{"formula": "SrVO3", "sg": "P-3m1", "xc": "r2SCAN meta-GGA", "volume [Å³ per atom]": 12, "measured": "SrVO3 (Pm-3m): volume = 11.35 Å³/atom (diffraction)"}
{"formula": "NdSb3Te6", "sg": "P21/m", "xc": "r2SCAN+rVV10", "volume [Å³ per atom]": 34}